Calculated properties

According to hybrid DFT (HSE06), Tl3AgS2 (space group C2/m, No. 12) has a theoretical electronic band gap of 1.21 eV.
According to HSE06 with spin-orbit coupling, Cs5Ag5ZnAs4 (space group P2/m, No. 10) has a theoretical electronic band gap of 2.12 eV.
At the DD-RSH-CAM with spin-orbit coupling level, MgAl3ZrN5 (space group R3m, No. 160) shows a theoretical electronic band gap of 3.26 eV.
At the DFT-LDA level, Pt2B (space group P6_3/mmc, No. 194) shows a theoretical electronic band gap of 0.00 eV.
Experimentally, ZnCN2 (I-42d) has a band gap of 4.32 eV (indirect gap). At the r2SCAN+rVV10 level, ZnCN2 (space group P4_2/mmc, No. 131) shows a theoretical electronic band gap of 2.42 eV.
According to hybrid DFT (HSE06), spinel NiFe2S4 has a theoretical electronic band gap of 0.00 eV.
At the HSE12s level, Cd2Zn5Se7 (space group R3m, No. 160) shows a theoretical electronic band gap of 1.95 eV.
According to DD-PBE0, InAlBP3 (space group Cm) has a theoretical electronic band gap of 1.15 eV.